Calculated properties

tetragonal rutile SnO₂ (P = 1.5 GPa) was studied in DFT (PBEsol), where its calculated VBM–CBM gap equals 0.92 eV. As measured, SnO2 (tetragonal, P42/mnm) at ambient pressure has a band gap of 3.6 eV. Within DFT (PBEsol), damiaoite (PtIn₂) is found to have a ρ of 10.90 g/cc, a mean distance to the closest neighbouring atom of 2.759 Å, a unit cell dimension a of 6.372 Å and a mean distance between the platinum site and the 8 closest atoms of 2.759 Å. Measurements on PtIn2 (Fm-3m) find a density of 10.94 g/cm³ (damiaoite, given as specific gravity) and a = 6.366 Å (cubic). Within DFT (PBEsol), Ca4 O1 S3 (Pm3̄m) is found to have a ρ of 2.761 g/cc, a mean distance to the closest neighbouring atom of 2.736 Å, a unit cell dimension a of 5.472 Å, a mean bond length at the S site for 6-fold coordination of 2.736 Å and a mean bond length at the O site for 6-fold coordination of 2.736 Å. Within DD-r²SCANH, gamma-NaAlO₂ is found to have an energy by which the lowest direct gap exceeds the band gap with the DD-r2SCANH functional of 0.00 eV. Al1 Ga2 N4 Sc1 (P4̄2m) was studied in DFT (PBEsol), where its CBM effective mass equals 0.27 m₀. Within r2SCAN meta-GGA, Mg2 O4 Pb1 (Imma) is found to have a modulus of rigidity (G) of 64 GPa and an E of 164 GPa. Within HSE06 hybrid DFT, Al1 Li1 Na4 Se4 (I4̄) is found to have a calculated VBM–CBM gap of 2.95 eV. Within anisotropic Eliashberg theory in PBEsol, Ag1 B2 Li2 (R3̄m) is found to have an anisotropic Eliashberg Tc of 12.7 K. Within r2SCAN meta-GGA, Ge1 H1 Nb3 (P4₂/mmc) is found to have a r2SCAN square-wire resistivity ρ (w = 8 nm, T = 300 K) of 126.8 micro-ohm cm. K2GeP2 (Ibam) was studied in r²SCAN+rVV10, where its ρ equals 2.54 g/cc, its E_compound − E_competing phases equals -27 meV per atom and its cohesive energy of the solid equals 3.09 eV per atom. A two-dimensional crystal of O1 Sn1 (Pmn2₁) (3-layer stack) was studied in r²SCAN+D3(BJ), where its energy of cleavage equals 0.35 J/m2. Within r2SCAN meta-GGA, Cl1 Li3 S4 Sc2 (R3̄m) is found to have a K0 of 54 GPa. MnPd2F6 (P42/mnm) was studied in r²SCAN+U, where its ρ equals 5.13 g/cc. As5 Cd2 La4 Pt2 (R3̄m) was studied in r2SCAN meta-GGA, where its calculated VBM–CBM gap equals 0.00 eV. Na1 S2 Tl1 (I4/mcm) was studied in r2SCAN meta-GGA (remark: without LO-TO splitting), where its highest optical phonon frequency at Γ equals 316 cm-1. Within rev-vdW-DF2, a sheet of BN (Fmm2) (1 layer) is found to have an energy of cleavage of 0.34 J/m2. Within r2SCAN meta-GGA, Ag1 Mo3 (Pm3̄m) is found to have a lowest Γ-point phonon frequency excluding acoustic modes (imaginary reported as negative) of 157.8 cm-1, an electron-phonon mass enhancement parameter λ of 0.491 and an electronic MFP λe (T = 300 K) of 7.016 nm. Within PBEsol+D3(BJ), Li3Sb (Fm-3m) is found to have an average volume per atom of 16.0 Å³/atom. Experiment gives it a volume of 17.75 Å³/atom (diffraction). As3 Cl1 Sr2 Y2 (R3̄m) was studied in HSE06 hybrid DFT, where its calculated VBM–CBM gap equals 0.52 eV. Within r2SCAN meta-GGA, tetragonal TlTcO₄ is found to have a ρ of 5.66 g/cc, an E_compound − E_competing phases of -123 meV per atom and a cohesive energy of the solid of 4.75 eV per atom. Within r2SCAN meta-GGA, As2 Ca2 Mn1 (Cmc2₁) is found to have a CBM effective mass of 0.57 m₀. Within HSE06 hybrid DFT, As1 Ca3 Cl3 (Pm3̄m) is found to have a calculated Eg^dir of 2.73 eV. F4 Na2 Zn1 (Pbca) was studied in r2SCAN meta-GGA, where its ρ equals 3.56 g/cc, its E_compound − E_competing phases equals 18 meV per atom and its cohesive energy of the solid equals 3.83 eV per atom. Within PBEsol+U+V (U and V by linear response), Co1 Fe1 K2 O4 (I4̄) (element: Co) is found to have a largest magnetic moment on any atom calculated with PBEsol+U+V of 3.55 μ_B. Within a learned potential, Reuss's bound at 300 K, on a structure that the potential relaxed and DFT didn't, Rh1 Y3 (Pnma) is found to have a MLIP-predicted bulk modulus (Reuss average) at 300 K of 59.2 GPa. S1 Sn1 (P6₃mc) (gap: own, wavelength: 589, thickness: 500) was studied in r²SCAN+rVV10 with independent particles and r²SCAN+rVV10's gap, at long wavelengths, where its long-wavelength refractive index (IPA) equals 3.63 and its long-wavelength birefringence in the independent-particle approximation equals 0.291. Experiment gives S1 Sn1 (orthorhombic) a refractive index of 3.6 (single crystal, infrared, extrapolated to zero wavelength, excluding lattice and free-carrier parts, infrared reflection). Within DFT (PBEsol), MoGe (P-6m2) is found to have a lowest Γ-point phonon frequency excluding acoustic modes (imaginary reported as negative) of 230.8 cm-1. Within linear response in PBEsol, Ru2 Si2 Zr1 (I4/mmm) is found to have a λep of 0.42. Within MS2, As1 Ga1 (biaxially strained by -1.5% in the (001) plane) is found to have a calculated direct gap Eg,dir of 0.997 eV. When unstrained As1 Ga1 (zincblende, F-43m) is measured, the band gap is 1.4 eV. NbCuRhAl (P4mm) was studied in PET-OMat-S (machine-learned potential) (remark: without LO-TO splitting), where its highest optical phonon frequency at Γ equals 309 cm-1. olivine LiYGeO₄ was studied in HSE06 hybrid DFT, where its net magnetization equals 0.00 Bohr magnetons per atom. Hg1 Mn3 O6 (C2/m) was studied in r²SCAN+U, where its ρ equals 6.34 g/cc, its E_compound − E_competing phases equals 7 meV per atom and its density of states at the Fermi level equals 0.25 per eV per atom.